Simulation summary

MACE-MPA-0 (machine-learned potential) gives BeSnGe2P4 (space group I-4) (remark: without LO-TO splitting) an ω_max(Γ) of 509 1/cm.
MACE-MPA-0 (machine-learned potential) gives NiFe (space group Pm-3m) (remark: without LO-TO splitting) an ω_max(Γ) of 199 1/cm.
PBEsol predicts that TiRhCuSn (space group F-43m, #216) (remark: without LO-TO splitting) has an ω_max(Γ) of 208 1/cm.
SevenNet-0 (machine-learned potential) predicts that La2FeAlO6 (space group I4/m, #87) (+3% biaxial strain in (001), no Poisson relaxation) (remark: not the ground state; without LO-TO splitting) has an ω_max(Γ) of 652 1/cm.
PET-OMat-S+D3(BJ) (machine-learned potential) predicts that CH6F6N3As (space group R-3m) (at 6 GPa) (remark: without LO-TO splitting) has an ω_max(Γ) of 3643 1/cm.
r2SCAN predicts that CuCdZnO3 (space group P-3m1) (remark: without LO-TO splitting) has an ω_max(Γ) of 481 1/cm.
r2SCAN gives normal spinel Mg2TiO4 (space group Fd-3m) (remark: without LO-TO splitting) an ω_max(Γ) of 781 1/cm. In the lab, Mg2TiO4 (alloy, Fd-3m) shows a highest zone-centre phonon of 728 cm⁻¹ (Raman spectroscopy).
r2SCAN+rVV10 gives YPO4·2H2O (space group C2/c) (remark: without LO-TO splitting) an ω_max(Γ) of 3395 1/cm.
PET-MAD-S 1.6 (machine-learned potential) predicts that Ta2PtCu3 (space group R-3m, #166) (using the Ta2PtAl3 cell parameters) (remark: without LO-TO splitting) has an ω_max(Γ) of 294 1/cm.
r2SCAN gives Ca2TiO4 (space group I4/mmm, #139) (remark: without LO-TO splitting) an ω_max(Γ) of 623 1/cm.
HSE06+D3(BJ) gives 3R-TaS2 (space group R3m) (+2% biaxial strain in the (0001) plane) (remark: without LO-TO splitting) an ω_max(Γ) of 418 1/cm. As measured, unstrained TaS2 (2H, P63/mmc) has a highest zone-centre phonon of 404 cm⁻¹ (single crystal, 300 K, Raman spectroscopy).
r2SCAN gives Ga2AlAsP4 (space group Amm2, #38) (remark: without LO-TO splitting) an ω_max(Γ) of 455 1/cm.